| compound | space group | case | method | remark | result | lab value |
|---|---|---|---|---|---|---|
| ZnTi2Mo | P4/mmm | - | WC | - | near-Fermi-level density of states (DOS, window half-width ≈ 0.2 eV) 0.947 states/eV per atom; Fermi velocity averaged over the Fermi surface 3.236 10⁵ m/s | - |
| WTa2O6 (001) | P4_2/mnm | 12.7-Å-thick slab | DFT-PBEsol | - | near-Fermi-level density of states (DOS, window half-width ≈ 0.2 eV) 0.535 states/eV per atom | - |
| ordered Zr0.5Ti0.5As | P6_3mc | - | TM | - | near-Fermi-level density of states (DOS, window half-width ≈ 0.2 eV) 0.390 states/eV per atom | - |
| Hf4Si2CO | P-3m1 | - | DFT (r2SCAN) | - | near-Fermi-level density of states (DOS, window half-width ≈ 0.2 eV) 0.297 states/eV per atom; modulus of rigidity (Hill average) 81.86 GPa; VRH-averaged elastic modulus E 211.9 GPa; C11 252.8 GPa; C12 98.76 GPa; C13 148.9 GPa | - |
| Co2IrCr (001) | Cmcm | 4.0-Å-thick slab | DFT (r2SCAN) | doubtful | near-Fermi-level density of states (DOS, window half-width ≈ 0.2 eV) 0.901 states/eV per atom; spin polarisation near the Fermi level -68.00 %; largest single-site spin moment (m_max) 3.056 μ_B | - |
| B2 rhodium aluminide | - | - | hybrid DFT (HSE06) | - | near-Fermi-level density of states (DOS, window half-width ≈ 0.2 eV) 0.173 states/eV per atom; Fermi velocity averaged over the Fermi surface 8.040 10⁵ m/s | - |
| CdNi3 | Pmm2 | in the unit cell of Ni3Ag | DFT-PBEsol | - | near-Fermi-level density of states (DOS, window half-width ≈ 0.2 eV) 1.298 states/eV per atom; Fermi velocity averaged over the Fermi surface 2.000 10⁵ m/s; spin polarisation near the Fermi level -46.66 %; largest single-site spin moment (m_max) 0.328 μ_B | - |
| Al3CoNb2 | - | (10-10) slab, approximately 13 Å thick, indexed in the unit cell of the ordered structure | optB88-vdW | - | near-Fermi-level density of states (DOS, window half-width ≈ 0.2 eV) 0.631 states/eV per atom | - |
| NbAu2 | Fd-3m | - | r2SCAN+SOC | - | near-Fermi-level density of states (DOS, window half-width ≈ 0.2 eV) 1.464 states/eV per atom | - |
| MnCuYGe2 | I-4m2 | -1.5% [110] uniaxial strain | r2SCAN+rVV10 | - | near-Fermi-level density of states (DOS, window half-width ≈ 0.2 eV) 0.391 states/eV per atom; spin polarisation near the Fermi level -37.04 %; largest single-site spin moment (m_max) 3.609 μ_B; E_strained − E_unstrained 1.755 meV/atom; uniaxial tensile stress (negative in compression) -2.180 GPa | - |
| C15 Cr2Nb | - | -1.6% [001] uniaxial strain | AM05 | - | near-Fermi-level density of states (DOS, window half-width ≈ 0.2 eV) 1.150 states/eV per atom; E_strained − E_unstrained 1.724 meV/atom; uniaxial tensile stress (negative in compression) -2.430 GPa | - |
| BaMn2Ge2 | I4/mmm | - | SOGGA | - | near-Fermi-level density of states (DOS, window half-width ≈ 0.2 eV) 0.610 states/eV per atom; spin polarisation near the Fermi level -47.30 %; largest single-site spin moment (m_max) 2.290 μ_B | ordered moment = 3.66 μB (for Mn, 2 K, neutron powder diffraction) |